Simulation summary

Q: What does r2SCAN give for Mg2Rh3Ga (space group Cmmm)?
A: The shear modulus μ is 82.0 GPa, the elastic modulus is 208 GPa, the Poisson's ratio ν is 0.27, the D_calc is 8.32 g/cm³, the B is 152 GPa and the universal anisotropy index (5G_V/GR + KV/KR − 6) is 0.08.

Task: estimate the r2SCAN result for BaY2Ni4Ga2 (space group C2/m, no. 12).
Answer: shear modulus μ 31.4 GPa, elastic modulus 83.6 GPa, Poisson's ratio ν 0.33, D_calc 6.65 g/cm³, B 81.8 GPa and universal anisotropy index (5G_V/GR + KV/KR − 6) 0.87

Task: estimate the r2SCAN result for ScHf4Se8 (space group R-3m, no. 166).
Answer: shear modulus μ 40.5 GPa, elastic modulus 98.9 GPa, Poisson's ratio ν 0.22, D_calc 7.51 g/cm³, B 57.8 GPa and universal anisotropy index (5G_V/GR + KV/KR − 6) 0.52

Q: What does r2SCAN give for Pt2InBi2 (space group P21/m, no. 11)?
A: The shear modulus μ is 16.4 GPa, the elastic modulus is 45.7 GPa, the Poisson's ratio ν is 0.39, the D_calc is 12.2 g/cm³, the B is 67.6 GPa and the universal anisotropy index (5G_V/GR + KV/KR − 6) is 2.7.

Q: What does r2SCAN give for Pd3Cu3In2 (space group Pmmm, no. 47)?
A: The shear modulus μ is 51.1 GPa, the elastic modulus is 137 GPa, the Poisson's ratio ν is 0.34, the D_calc is 10.3 g/cm³, the B is 146 GPa and the universal anisotropy index (5G_V/GR + KV/KR − 6) is 0.79.

Task: estimate the r2SCAN result for KAu5Ga8 (space group P-3m1).
Answer: shear modulus μ 13 GPa and elastic modulus 37 GPa

Task: estimate the r2SCAN+U result for SmCuO3 (space group Pnma, no. 62).
Answer: shear modulus μ 61 GPa and elastic modulus 159 GPa

Task: estimate the r2SCAN result for TiNi2ZnAl4 (space group I4/mmm).
Answer: shear modulus μ 87.0 GPa, elastic modulus 215 GPa, Poisson's ratio ν 0.23, D_calc 5.20 g/cm³, B 134 GPa and universal anisotropy index (5G_V/GR + KV/KR − 6) 0.13

Task: estimate the r2SCAN+rVV10 result for SrAu2GeSe4 (space group I222, no. 23).
Answer: shear modulus μ 9.9 GPa, elastic modulus 27.0 GPa, Poisson's ratio ν 0.36, D_calc 6.84 g/cm³, B 31.0 GPa and universal anisotropy index (5G_V/GR + KV/KR − 6) 2.0

Task: estimate the r2SCAN result for Lu2FeC4 (space group Ibam, no. 72).
Answer: shear modulus μ 76.1 GPa, elastic modulus 198 GPa, Poisson's ratio ν 0.30, D_calc 8.96 g/cm³, B 160 GPa and universal anisotropy index (5G_V/GR + KV/KR − 6) 1.1

Task: estimate the r2SCAN+U+rVV10 result for Bi3CuO6 (space group P2/m, no. 10).
Answer: shear modulus μ 38 GPa and elastic modulus 102 GPa

In experiments on MnAl2O4 (Fd-3m), the shear modulus is 88.7 GPa (single crystal, Brillouin scattering).
Q: What does r2SCAN+U give for MnAl2O4 spinel?
A: The shear modulus μ is 84 GPa and the elastic modulus is 222 GPa.